Q: What does PBEsol give for HfO2 (space group P42/nmc)?
A: The mean electronic relative permittivity is 5.133 and the long-wavelength refractive index (mean over directions) is 2.266.
Measurements on HfO2 (phase not stated) find an electronic permittivity of 4 (refractive index squared) and a refractive index of 1.95 (infrared).

Task: estimate the PBEsol result for LuTaO4 (space group I-4m2).
Answer: mean electronic relative permittivity 4.466, long-wavelength refractive index (mean over directions) 2.113 and birefringence (extraordinary less ordinary index) -0.105
In the lab, LuTaO4 (M'-type fergusonite, P2/a, P2/c) shows an electronic permittivity of 4.18 (ceramic, 300 K, infrared reflectivity fit).